Compound; Symmetry; System; Theory; Remark; Result; experimental value
BaZnOTe; P6₃mc, no. 186; -; r2SCAN; -; "powder d_eff 2.38 pm/V; maximum SHG coefficient d for parallel pump and harmonic polarizations 5.84 pm/V; Miller coefficient 0.026 pm/V"; -
Sc2TaRu3; Cmmm; (130) surface, ending in half a plane of Ru over Sc2Ta; r2SCAN; -; surface energy σ 2.5 J/m^2; -
FePt₄Zn₃; Pmma, no. 51; -; r2SCAN; -; "absolute local spin moment on Fe including SOC 3.41 μB; net spin magnetic moment including spin–orbit interaction 3.87 μB per formula unit"; -
GaSbNAs; Pmn2₁, no. 31; -; r2SCAN; doubtful; "unit-cell parameter a 4.110 Å; c-axis length 5.240 Å"; -
Y₅InGa₂; I4/mcm, no. 140; -; r2SCAN; -; "Vzz(In) 2.35 ×10²¹ V/m²; (Vxx − Vyy)/Vzz at the In site 0.00; magnitude of the In quadrupole coupling constant 43.8 MHz; highest ν_NQR(In) 7.31 MHz; Vzz(Ga) 4.99 ×10²¹ V/m²; (Vxx − Vyy)/Vzz at the Ga site 0.41"; -
SrLaAgTe₂Se; Cmcm, no. 63; -; r2SCAN+rVV10; -; "G 23.2 GPa; Young's modulus E 59.3 GPa; ν 0.28; calculated density 6.09 g/cm³; B 44.1 GPa; universal anisotropy index A^U 0.24"; -
SrNiPdAs₂; I4̄m2, no. 119; -; r2SCAN; -; "average Bader volume per Sr atom 17.9 Å³; average Bader volume per Ni atom 14.4 Å³; average Bader volume per Pd atom 18.9 Å³; average Bader volume per As atom 21.5 Å³"; -
ZnGa₂Te₄; I4̄2m, no. 121; -; SCAN0; -; theoretical Eg 1.9 eV; ZnGa2Te4 (phase not stated): band gap 1.35 eV (298 K, defect chalcopyrite structure uncertain)
GeSi₃; P4̄m2, no. 115; -; r2SCAN; -; cell volume per atom 21 Å^3/atom; -
I41/a BaWO4(001) on Pnma CaTiO3(010); -; -; r2SCAN+rVV10; -; "work of interfacial separation 1.36 J/m^2; shortest nearest-neighbor distance across the interface 2.16 Å; interface dipole barrier -0.554 eV"; -
Dy₂O₃; Ia3̄, no. 206; -; r2SCAN; -; compression modulus 156 GPa; bulk modulus 150 GPa (293 K)
TaMo₂B₂; P4/mbm, no. 127; biaxially strained by +1.6% in the (001) plane; r2SCAN+SOC; doubtful; energy relative to the unstrained structure 11.39 meV/atom; -
YBi₃O₆; R3̄, no. 148; -; HSE06; -; theoretical Eg 3.5 eV; -
Ga₂AlNAs₂; P3̄m1, no. 164; -; r2SCAN; -; cell volume per atom 15 Å^3/atom; -
M'-type YTaO₄; -; +3.6% [100]/[010] shear strain; PBEsol; -; theoretical Eg 4.0 eV; YTaO4 (P2/c): optical gap 5.1 eV (at an unstated temperature, from absorption and luminescence, on a powder)
V₂W₄Mo; P1, no. 1; -; r2SCAN; -; "elastic constant C24 -21.1 GPa; elastic constant C25 -9.0 GPa; elastic constant C26 13.2 GPa; elastic constant C34 16.7 GPa; elastic constant C35 17.6 GPa; elastic constant C36 12.5 GPa"; -
AgCrI4; C2/m; -; r2SCAN+U+rVV10; -; N(EF) with SOC 0.14 per eV per atom; -
SrCd₃Ga; I4mm, no. 107; -; r2SCAN; -; electronic density of states near the Fermi level (within about 0.2 eV) 0.435 states/eV per atom; -
MoFe₄Ru; F4̄3m, no. 216; -; HSE06; -; theoretical Eg 0.0 eV; -
Sr₂GaTaO₆; I4/m, no. 87; Si-for-Ga substitution (Si(Ga)), in the growth limit that most favours this defect; r2SCAN with HSE06 band edges; further charges may be stable; "charge-state +1 formation energy (EF at the VB maximum) -2.36 eV; charge-state 0 formation energy (EF at the VB maximum) 2.49 eV"; -
Ba₃PbCl₈; I4/mmm, no. 139; -; r2SCAN+rVV10; -; centroid of the occupied Cl 3p PDOS (E_VBM = 0) -1.16 eV; -
In₂GeS; I4̄2d, no. 122; -; r2SCAN+SOC; The undoped crystal's own electrons and holes change the coefficient by 10 μV/K or more up to 10¹⁹ per cm³ at 600 K and up to 10²⁰ at 900 K, and the second set's often at heavier doping and lower temperature too. Those values, of which some even have their sign reversed, hang on the gap, and on giving electrons and holes the same relaxation time. r2SCAN usually makes a gap too narrow. HSE06 gives these bands a gap of 0.70 eV; "conductivity-to-relaxation-time ratio (undoped, a direction, 300 K) 0.0013 ×10¹⁸ per Ω m s; conductivity-to-relaxation-time ratio (undoped, a direction, 600 K) 0.16 ×10¹⁸ per Ω m s; conductivity-to-relaxation-time ratio (undoped, a direction, 900 K) 0.87 ×10¹⁸ per Ω m s; ratio of c-axis electrical conductivity to relaxation time at 300 K without doping 0.0014 ×10¹⁸ per Ω m s; ratio of c-axis electrical conductivity to relaxation time at 600 K without doping 0.18 ×10¹⁸ per Ω m s; ratio of c-axis electrical conductivity to relaxation time at 900 K without doping 0.96 ×10¹⁸ per Ω m s"; -
Ge₃As₂P; C2/m, no. 12; (201̄) surface, P termination above 2 As, from the bulk band edges; HSE06; -; surface ionization potential (IP) 4.9 eV; -
Li₃H₃P₂; Pm, no. 6; -; PBEsol; without LO-TO splitting; top zone-centre optical mode 2230 cm-1; -
C₁₂H₁₃NO; P2₁, no. 4; -; r2SCAN+rVV10; -; energy separation between the two highest valence bands 0.00 eV; -
K₃O(NO₂); I4cm, no. 108; (100) surface, K termination above O, from the bulk band edges; r2SCAN; -; surface ionization potential (IP) 1.9 eV; -
Ni₂GeP; Pnma, no. 62; -; r2SCAN; -; "Vzz(Ge) 10.6 ×10²¹ V/m²; (Vxx − Vyy)/Vzz at the Ge site 0.68; magnitude of the Ge quadrupole coupling constant 50.0 MHz; highest ν_NQR(Ge) 8.02 MHz; Vzz(P) 2.85 ×10²¹ V/m²; (Vxx − Vyy)/Vzz at the P site 0.52"; -
Sr₂InNbO₆; P2₁/c, no. 14; In-on-Sr antisite (In(Sr)); HSE06; -; "(+/-) charge transition level above the VBM 3.49 eV; (+/-) charge transition level below the CBM 1.79 eV"; -
K₂HgF₅; C2/c, no. 15; -; r2SCAN; -; "Vzz(K) -1.41 ×10²¹ V/m²; (Vxx − Vyy)/Vzz at the K site 0.98; magnitude of the K quadrupole coupling constant 2.05 MHz; highest ν_NQR(K) 1.18 MHz"; -
CaCuAsO4; Imma; -; r2SCAN+SOC; -; "conductivity-to-relaxation-time ratio (undoped, a direction, 900 K) 0.00013 ×10¹⁸ per Ω m s; undoped electrical conductivity over relaxation time along the b axis at 900 K 5.1e-05 ×10¹⁸ per Ω m s; ratio of c-axis electrical conductivity to relaxation time at 900 K without doping 0.00010 ×10¹⁸ per Ω m s"; -
CeTeCl; Pnma, no. 62; -; r2SCAN+rVV10; -; "hull distance 0.0 meV/atom; E_coh 4.95 eV atom⁻¹; calculated density 6.09 g/cm³; E_form (SOC) -2.219 eV atom⁻¹"; -
As₂Se₃; C2/m, no. 12; -; r2SCAN+rVV10; -; cv at 298 K 0.309 J/(g K); -